First-principles data

- BeTe [F$\bar{4}$3m, #216]: GGA-PBEsol volume 22.1 Å³ per atom
- CsCl-type MgPd [Pm$\bar{3}$m, #221], -1% isotropic strain within the (001) plane: r²SCAN volume 15.8 Å³ per atom; vs expt.: unstrained MgPd (Pm-3m): volume 15.19 Å³/atom (diffraction)
- PdPtCuGa [P4/nmm, #129]: r²SCAN formation energy -0.48 eV per atom
- W$_6$Ni$_7$Be$_{16}$ [Fm$\bar{3}$m, #225], spin polarisation off: r²SCAN formation energy -0.28 eV per atom
- rock-salt ZrN: r²SCAN density of states within about 0.2 eV of the Fermi level 0.324 states/eV per atom, mean Fermi velocity 10.46 10⁵ m/s, Drude plasma energy (mean over directions) 8.923 eV, resistivity times mean free path, ρλ (mean over directions) 6.657 10⁻¹⁶ Ω m²; vs expt.: ZrN (Fm-3m): plasma energy 7.35 eV (film, 295 K, Drude-Lorentz fit to published optical spectra)
- Sr$_2$AuAs [Fm$\bar{3}$m, #225]: HSE calculated band gap 0.80 eV
- zinc-blende SiGe: GGA-PBE (remark: doubtful) mean linear thermal expansion coefficient at 300 K 4.973 10⁻⁶/K
- LiPbBr3 [Pnma]: HSE calculated least direct gap 4.03 eV
- α-Sr$_2$VO$_4$: r2SCAN+U+rVV10 largest atomic moment 0.76 μB, magnetisation 0.00 T
- Zr$_2$ReAl [F$\bar{4}$3m, #216]: r²SCAN calculated band gap 0.16 eV
- Sr2SiO4 [I4/mmm]: r²SCAN calculated band gap 4.74 eV
- SrMg2Bi2 [P-3m1]: BLYP calculated band gap 0.42 eV
- Pt7Al [P4/mmm]: PBEsol with the coupling to phonons Sommerfeld coefficient γ 33.47 mJ/(mol K²)
- layered alpha-LiAlO$_2$, under 4.5 GPa: PET-MAD-S 1.6 (machine-learned potential) volume 7.7 Å³ per atom; vs expt.: LiAlO2 (P41212) at ambient pressure: volume 10.43 Å³/atom (345 K, diffraction)
- TiTaTc [I4mm, #107]: r2SCAN+rVV10 density 11.38 g/cm³, cohesive energy 7.05 eV/atom, states at Fermi level 0.756 per eV per atom
- ZrSnSe4 [P-4m2]: GGA-PBEsol formation energy -0.67 eV per atom
- LiGaAl [Cmcm, #63], wavelength: 286, thickness: 10: PBE, for the best-conducting or the mean polarisation energy of the lowest plasmon for the best-conducting or the mean polarisation 13.40 eV
- Li2Ni2TiO5 [C2/m]: r²SCAN largest atomic moment 1.62 μB, magnetisation 0.00 T, lead of parallel spins over the best other order -3 meV per magnetic atom
- zinc-blende GaSb [F$\bar{4}$3m, #216], -3.6% isotropic strain within the (001) plane: GGA-PBE volume 28.7 Å³ per atom
- MgIr$_3$ [Pm$\bar{3}$m, #221]: r²SCAN magnetic moment 0.00 μB per atom
- NbFeAs [F-43m]: PET-OMAD-S (machine-learned potential) Poisson's ratio (Hill average) 0.301, longitudinal speed of sound in a polycrystal 5.862 km/s, transverse speed of sound in a polycrystal 3.130 km/s, elastic Debye temperature 421.9 K
- TlMg$_4$AsSe$_4$ [R3m, #160]: r2SCAN+rVV10 density 4.25 g/cm³, cohesive energy 3.45 eV/atom
- rhombohedral Al$_4$C$_3$, under 4 GPa: LDA (VWN) calculated smallest direct gap 2.006 eV
- LiBF$_4$ [P3$_1$21, #152]: r²SCAN static dielectric constant 3.6
- TaVO$_5$ [P2$_1$/m, #11], [100]–[010] shear strain: +4.5%: AM05 hole mass (harmonic mean over directions) 2.495 m_e
- KNbO$_2$ [P6$_3$/mmc, #194]: PET-OMAD-S (machine-learned potential) volume 12.4 Å³ per atom
- LiAu$_3$S$_2$ [Cccm, #66]: r2SCAN+rVV10 formation energy -0.37 eV per atom
- Na$_2$RuO$_4$ [P$\bar{6}$2m, #189]: r²SCAN density 3.89 g/cm³, cohesive energy 4.20 eV/atom
- Rb$_3$VO$_2$S$_2$ [Fmm2, #42]: r2SCAN+rVV10 formation energy -1.89 eV per atom
- K4(CO3)(O2) [P-1]: r²SCAN density 2.25 g/cm³, energy above competing phases 28 meV/atom, cohesive energy 4.11 eV/atom
- Ra$_2$LuBiO$_6$ [Fm$\bar{3}$m, #225]: HSE calculated band gap 3.18 eV
- RbPt$_2$S$_3$ [R$\bar{3}$m, #166]: r²SCAN volume 24.5 Å³ per atom